Calculated properties

chalcopyrite AlAgS<sub>2</sub> (space group I-42d, No. 122) was studied in PBE, where its volume per atom equals 22 Å³ per atom. Measurements on it find a volume of 20.80 Å³/atom (diffraction).

Within PBEsol+DMFT at 600 K with U = 6.4 eV, BiI3-type CrCl<sub>3</sub> (u: 6.4, double counting: following, kelvin: 600) is found to have a magnetic-ion share of the DMFT DOS at the gap edge where that share is smaller (0 if gapless or if a wide band sets the gap) of 59 %.

AlGa3Te2SeS (space group P3m1) was studied in PBE+D3(BJ), where its volume per atom equals 27 Å³ per atom.

TaNaCs<sub>2</sub>Te<sub>4</sub> (space group C2, No. 5) was studied in r2SCAN+rVV10, where its volume per atom equals 44 Å³ per atom.

Within PBEsol, Ga<sub>3</sub>AlP<sub>2</sub>As<sub>2</sub> (space group Cm, No. 8) is found to have a ρ<sub>calc</sub> of 4.338 g/cc, an avg. NN distance r<sub>NN</sub> of 2.382 Å and an average distance between Al and its 4 nearest neighbours of 2.406 Å.

MnNiZnF<sub>6</sub> (space group P4<sub>2</sub>nm, No. 102) was studied in r2SCAN+U, where its ρ<sub>calc</sub> equals 4.53 g/cc and its energy above the lowest-energy combination of other phases equals 4 meV atom⁻¹.

Within PET-OMat-S (machine-learned potential), InBN<sub>2</sub> (space group P-4m2, No. 115) is found to have a Hill-averaged shear modulus G<sub>H</sub> of 105.1 GPa, an E<sub>Hill</sub> of 268.0 GPa, a c<sub>11</sub> of 350.8 GPa, a c<sub>12</sub> of 76.85 GPa, a c<sub>13</sub> of 139.8 GPa and a c<sub>33</sub> of 387.6 GPa.

Within LDA, an atomically thin sheet of PdTa<sub>2</sub>S<sub>6</sub> (space group C2/m, No. 12) (2-layer slab) is found to have a cleavage energy E<sub>cl</sub> of 0.3 J/m².